Hf2TiS6 [C2/m] by r2SCAN+rVV10 -> B/G 1.43, longitudinal sound velocity vL 3.85 km/s, transverse speed of sound 2.32 km/s, average sound velocity 2.56 km/s, TD 275 K, minimum lattice thermal conductivity κ_min 0.61 W m-1 K-1
Ba3CuFe2O9 [P-3m1] by r2SCAN+U (remark: metallic, and in good metals electrons carry most of the heat) -> B/G 2.07, longitudinal sound velocity vL 5.93 km/s, transverse speed of sound 3.22 km/s, average sound velocity 3.59 km/s, TD 462 K, minimum lattice thermal conductivity κ_min 1.3 W m-1 K-1
LaRuSbO [P4/nmm] by r2SCAN (remark: metallic, and in good metals electrons carry most of the heat) -> B/G 2.10, longitudinal sound velocity vL 4.32 km/s, transverse speed of sound 2.33 km/s, average sound velocity 2.60 km/s, TD 285 K, minimum lattice thermal conductivity κ_min 0.67 W m-1 K-1
Cd4Be3Si3O12Se [P-43n] by r2SCAN -> B/G 2.79, longitudinal sound velocity vL 6.36 km/s, transverse speed of sound 3.13 km/s, average sound velocity 3.52 km/s, TD 441 K, minimum lattice thermal conductivity κ_min 1.2 W m-1 K-1
Zr3Mn2Al [P4/mmm] by r2SCAN (remark: metallic, and in good metals electrons carry most of the heat) -> B/G 1.71, longitudinal sound velocity vL 5.23 km/s, transverse speed of sound 3.00 km/s, average sound velocity 3.33 km/s, TD 372 K, minimum lattice thermal conductivity κ_min 0.88 W m-1 K-1
Ba2SrPt7B2 [R-3m] by r2SCAN (remark: metallic, and in good metals electrons carry most of the heat) -> B/G 2.41, longitudinal sound velocity vL 3.85 km/s, transverse speed of sound 1.99 km/s, average sound velocity 2.23 km/s, TD 253 K, minimum lattice thermal conductivity κ_min 0.63 W m-1 K-1
Hf3RhCu2 [Cmmm] by r2SCAN (remark: metallic, and in good metals electrons carry most of the heat) -> B/G 3.32, longitudinal sound velocity vL 4.16 km/s, transverse speed of sound 1.93 km/s, average sound velocity 2.17 km/s, TD 252 K, minimum lattice thermal conductivity κ_min 0.68 W m-1 K-1
La2RhTe [R-3m] by r2SCAN+rVV10 (remark: metallic, and in good metals electrons carry most of the heat) -> B/G 2.41, longitudinal sound velocity vL 3.79 km/s, transverse speed of sound 1.96 km/s, average sound velocity 2.20 km/s, TD 211 K, minimum lattice thermal conductivity κ_min 0.45 W m-1 K-1
EuAgSb [P6_3/mmc] by r2SCAN+rVV10 (remark: metallic, and in good metals electrons carry most of the heat) -> B/G 1.59, longitudinal sound velocity vL 3.46 km/s, transverse speed of sound 2.02 km/s, average sound velocity 2.24 km/s, TD 224 K, minimum lattice thermal conductivity κ_min 0.47 W m-1 K-1; vs experiment: longitudinal speed of sound = 3.43 km/s (hexagonal, Ag site fully occupied, ceramic, ultrasonic pulse receiver), transverse speed of sound = 2 km/s (hexagonal, Ag site fully occupied, ceramic, ultrasonic pulse receiver), Debye temperature = 218 K (hexagonal, Ag site fully occupied, ceramic, from elastic constants, ultrasonic sound velocities)
CaLa2Au6 [P6/mmm] by r2SCAN (remark: metallic, and in good metals electrons carry most of the heat) -> B/G 6.50, longitudinal sound velocity vL 2.82 km/s, transverse speed of sound 1.01 km/s, average sound velocity 1.15 km/s, TD 118 K, minimum lattice thermal conductivity κ_min 0.32 W m-1 K-1
NiSbAsO6 [P-31c] by r2SCAN+U -> B/G 1.94, longitudinal sound velocity vL 6.65 km/s, transverse speed of sound 3.68 km/s, average sound velocity 4.10 km/s, TD 556 K, minimum lattice thermal conductivity κ_min 1.6 W m-1 K-1
Ba2Ni3As4 [Fmmm] by r2SCAN (remark: metallic, and in good metals electrons carry most of the heat) -> B/G 2.55, longitudinal sound velocity vL 3.29 km/s, transverse speed of sound 1.67 km/s, average sound velocity 1.87 km/s, TD 197 K, minimum lattice thermal conductivity κ_min 0.46 W m-1 K-1
Y3AlO [Cmcm] by r2SCAN (remark: metallic, and in good metals electrons carry most of the heat) -> B/G 1.47, longitudinal sound velocity vL 5.69 km/s, transverse speed of sound 3.40 km/s, average sound velocity 3.76 km/s, TD 402 K, minimum lattice thermal conductivity κ_min 0.90 W m-1 K-1
BaAu2In5 [C2/m] by r2SCAN (remark: metallic, and in good metals electrons carry most of the heat) -> B/G 2.67, longitudinal sound velocity vL 3.04 km/s, transverse speed of sound 1.52 km/s, average sound velocity 1.70 km/s, TD 172 K, minimum lattice thermal conductivity κ_min 0.39 W m-1 K-1
MgTi2O4 [I41/a] by r2SCAN+U -> B/G 2.48, longitudinal sound velocity vL 8.03 km/s, transverse speed of sound 4.11 km/s, average sound velocity 4.61 km/s, TD 612 K, minimum lattice thermal conductivity κ_min 1.8 W m-1 K-1
holmium oxide (Ho2O3) [P-3m1] by r2SCAN -> B/G 2.92, longitudinal sound velocity vL 4.97 km/s, transverse speed of sound 2.41 km/s, average sound velocity 2.71 km/s, TD 341 K, minimum lattice thermal conductivity κ_min 0.98 W m-1 K-1; vs experiment: Ho2O3 (Mn2O3 type, Ia-3): longitudinal speed of sound = 5.139 km/s (polycrystal, 298 K, resonance), transverse speed of sound = 2.793 km/s (polycrystal, 298 K, resonance), Debye temperature = 376.9 K (polycrystal, 298 K, from elastic constants)
MnNbS4 [C2/m] by r2SCAN+rVV10 (remark: metallic, and in good metals electrons carry most of the heat) -> B/G 1.48, longitudinal sound velocity vL 4.23 km/s, transverse speed of sound 2.52 km/s, average sound velocity 2.79 km/s, TD 309 K, minimum lattice thermal conductivity κ_min 0.71 W m-1 K-1
VPd5Zn [P4/mmm] by r2SCAN (remark: metallic, and in good metals electrons carry most of the heat) -> B/G 2.42, longitudinal sound velocity vL 4.83 km/s, transverse speed of sound 2.49 km/s, average sound velocity 2.79 km/s, TD 335 K, minimum lattice thermal conductivity κ_min 0.89 W m-1 K-1
EuNi6S8 [R-3] by r2SCAN (remark: metallic, and in good metals electrons carry most of the heat) -> B/G 2.27, longitudinal sound velocity vL 4.46 km/s, transverse speed of sound 2.35 km/s, average sound velocity 2.63 km/s, TD 307 K, minimum lattice thermal conductivity κ_min 0.79 W m-1 K-1
Y2VGa6 [P-3m1] by r2SCAN (remark: metallic, and in good metals electrons carry most of the heat) -> B/G 1.83, longitudinal sound velocity vL 4.83 km/s, transverse speed of sound 2.72 km/s, average sound velocity 3.03 km/s, TD 340 K, minimum lattice thermal conductivity κ_min 0.81 W m-1 K-1
C12H8Cl2N4Ni [P2_1/c] by r2SCAN+rVV10 -> B/G 2.38, longitudinal sound velocity vL 3.36 km/s, transverse speed of sound 1.74 km/s, average sound velocity 1.95 km/s, TD 256 K, minimum lattice thermal conductivity κ_min 0.74 W m-1 K-1
ZnGaAlTeSe3 [P1] by r2SCAN+rVV10 -> B/G 1.69, longitudinal sound velocity vL 4.01 km/s, transverse speed of sound 2.30 km/s, average sound velocity 2.56 km/s, TD 259 K, minimum lattice thermal conductivity κ_min 0.55 W m-1 K-1
Cu2MnGeTe4 [I-42m] by r2SCAN+rVV10 -> B/G 2.54, longitudinal sound velocity vL 3.77 km/s, transverse speed of sound 1.92 km/s, average sound velocity 2.15 km/s, TD 212 K, minimum lattice thermal conductivity κ_min 0.47 W m-1 K-1
D03-type vanadium-gallium by r2SCAN -> B/G 2.10, longitudinal sound velocity vL 6.12 km/s, transverse speed of sound 3.30 km/s, average sound velocity 3.69 km/s, TD 456 K, minimum lattice thermal conductivity κ_min 1.2 W m-1 K-1; vs experiment: V3Ga (A15, Pm-3n): Debye temperature = 310 K (calorimetric)